Simulation summary

Calculations on rocksalt HfN with r2SCAN yield a plasma energy of 9.3 eV, a root mean square Fermi speed of 1.14 ×10⁶ m/s, a coupling weighted logarithmic mean phonon energy of 22 meV, a coupling weighted root mean square phonon energy of 35 meV, a lambda times mean square phonon energy of 1200 meV² and a phonon energy below which half of lambda lies of 17 meV. Experiment gives HfN (Fm-3m) a plasma energy of 7.3 eV (film, 295 K, Drude-Lorentz fit to published optical spectra).
With PBEsol, we obtain for Sc2InN3 (C2/c) a volume of 11.6 Å³/atom.
With PBEsol, we obtain for Fe3 Ge2 Pb1 (P$\bar{6}$m2) an elastic constant C13 of 71.03 GPa, an elastic constant C33 of 221.0 GPa, an elastic constant C44 of 33.81 GPa, a largest spin moment on one atom of 1.600 μB, a Poisson's ratio (Hill average) of 0.332 and a longitudinal speed of sound in a polycrystal of 4.698 km/s.
Calculations on Ba3 Lu4 O9 (R3) with r2SCAN shifted to the HSE06 gap yield a refractive index at long wavelengths of 1.96, an electronic permittivity of 3.85, a refractive index at 589 nm of 2.00, a birefringence at long wavelengths of 0.029, a birefringence at 589 nm of 0.033 and a Abbe number of 39.
Calculations on C$_{17}$H$_{18}$N$_2$O (P2$_1$) with r2SCAN+rVV10 yield an electron mass (at 12° from a) of 2.7 m_e, an electron mass (along b) of 8.8 m_e and an electron mass (at 12° from the normal to the ab plane) of 9.3 m_e.
Calculations on InGeTaO6 (P-31c) with r2SCAN yield an elastic constant (C11) of 358 GPa, an elastic constant (C12) of 164 GPa, an elastic constant (C13) of 119 GPa, an elastic constant (C33) of 226 GPa, an elastic constant (C44) of 78.7 GPa and an elastic constant (C15) of 7.5 GPa.
Calculations on YSc2InN (P4/mmm) with OFR2 yield a density of states within about 0.2 eV of the Fermi level of 0.472 states/eV per atom.
With r2SCAN+U, we obtain for Ba1 Mo2 Ni1 O8 (R$\bar{3}$) a site moments (Ni) of 1.71 μB.
Calculations on the Ba$_2$In$_2$O$_5$(100)/BaSnO$_3$(100) interface with r2SCAN+rVV10 yield a shortest distance across of 1.95 Å.
With r2SCAN, we obtain for Au1 La3 O1 (2 1 0) (Pnma) a work function of 2.73 eV.
Calculations on Au2 Ga1 Sb1 (R3m) with r2SCAN yield a colour CIELAB (L*) of 90, a colour CIELAB (a*) of -1, a colour CIELAB (b*) of 2 and a colour CIELAB (C*) of 2.
With r2SCAN, we obtain for Ag4 La5 Zn1 (P4/mmm) a volume of 27.5 Å³/atom.
With r2SCAN, we obtain for Ni5 Ta2 (Ibam) a mean Bader basin volume (Ta) of 13.3 Å³ and a mean Bader basin volume (Ni) of 12.1 Å³.
Calculations on the neutral B interstitial in Si3 Yb1 (I4/mmm) (periodic cell with 64 atoms) with r2SCAN+D3(BJ) yield a density of states within about 0.4 eV of the Fermi level of 0.754 states/eV per atom.
Calculations on O4 Pb1 Zr1 (I4$_1$md) with PBEsol (remark: without LO-TO splitting) yield a top optical phonon of 716 cm-1.
With r2SCAN+rVV10 shifted to the HSE06 gap, we obtain for Cl2 Cs2 Eu1 I2 (I4/mmm) an onset of direct absorption at 1 per μm of 3.39 eV, a calculated onset above band gap of 0.00 eV, an onset of direct absorption at 10 per μm of 3.98 eV, a direct absorption at 589 nm of 0.00 per μm and an efficiency of an ideal solar cell 0.5 μm thick by direct absorption of 1.5 %.